{"formula": "SrMgF4", "sg": "Cmc21", "xc": "DFT-HSE06", "theoretical bandgap [eV]": 9.12}
{"formula": "PSeSn", "sg": "Pnna", "case": "under biaxial strain of -3% in the (001) plane", "xc": "DFT (LDA)", "theoretical bandgap [eV]": 1.33}
{"formula": "CuGe₄Ni₂(101̄1) surface", "sg": "R3̄m", "case": "film 9.8 angstroms in thickness", "xc": "DFT-PBEsol", "theoretical bandgap [eV]": 0.00}
{"formula": "Cs₂Hg₆S₇", "sg": "P4₂nm", "xc": "r2SCANh", "theoretical bandgap [eV]": 1.45, "expt.": "band gap 1.63 eV (single crystal, direct, undoped)"}
{"formula": "carbonyl sulfide (COS)", "sg": "R3m", "case": "at a pressure of 3 GPa", "xc": "HSE06+D3", "theoretical bandgap [eV]": 5.63}
{"formula": "As₂CK₂", "sg": "C2/m", "xc": "DFT-HSE06", "theoretical bandgap [eV]": 1.98}
{"formula": "orthorhombic-II hafnia", "case": "under biaxial strain of +2.4% in the (001) plane", "xc": "evGW0@r2SCAN", "theoretical bandgap [eV]": 5.03, "expt.": "unstrained HfO2 (monoclinic, P21/c): band gap 5.31 eV (powder, 300 K, diffuse reflectance)"}
{"formula": "F₅MgRbTl₂", "sg": "Immm", "xc": "DFT-HSE06", "theoretical bandgap [eV]": 4.59}
{"formula": "Mg₂Na₃O₆Os", "sg": "C2/m", "xc": "DFT-r2SCAN", "theoretical bandgap [eV]": 1.57}
{"formula": "C₁₆H₁₇NO₄", "sg": "P2₁", "xc": "DFT-HSE06", "theoretical bandgap [eV]": 4.53}
{"formula": "HgZn3S4", "sg": "R3m", "xc": "DFT-r2SCAN", "theoretical bandgap [eV]": 1.24}
{"formula": "Cs₂NaSe₄Ta", "sg": "I4̄2m", "xc": "LDA+SOC", "theoretical bandgap [eV]": 1.86}